GaO6SSb [P312]
functional: MACE-MPA-0 (machine-learned potential)
formation energy from the elements: -1.26 eV per atom

LaY3Pd12 [P4/mmm]
functional: r²SCAN
formation energy from the elements: -0.87 eV per atom

K3NpMo2O10 [P-1]
functional: r²SCAN
formation energy from the elements: -2.52 eV per atom

CaMg2Te3 [Immm]
functional: MS-B86bl
formation energy from the elements: -1.11 eV per atom

ScSiSe [P-3m1]
functional: r²SCAN+rVV10
formation energy from the elements: -1.05 eV per atom

Ca3N6Sc2Ta [C2/m]
functional: r²SCAN
formation energy from the elements: -1.55 eV per atom

MgO11Sb4 [C2]
functional: r²SCAN
formation energy from the elements: -1.69 eV per atom

BaO6Si2V [I4/m]
functional: r²SCAN+U
formation energy from the elements: -2.98 eV per atom

Ca3O5Ru [Pmma]
functional: r²SCAN
formation energy from the elements: -2.50 eV per atom

AlPdU [P-62m]
functional: SevenNet-0 (machine-learned potential)
formation energy from the elements: -0.41 eV per atom

BeMg3Se2Te2 [Pmm2]
functional: TM
formation energy from the elements: -0.85 eV per atom

CuCd6 [Cmcm]
functional: r²SCAN
formation energy from the elements: 0.01 eV per atom

ordered Sn0.5Si0.5As [I-42d]
functional: LDA
formation energy from the elements: 0.14 eV per atom

antifluorite Li2S [Fm-3m]
functional: PBE0
formation energy from the elements: -1.47 eV per atom
experimental value: formation enthalpy = -441.4 kJ/mol (298 K)

Pd8AuSi2 [P1]
functional: r²SCAN
formation energy from the elements: -0.40 eV per atom

As3BiLa6Te2 [C2/m]
functional: r²SCAN+rVV10
formation energy from the elements: -1.79 eV per atom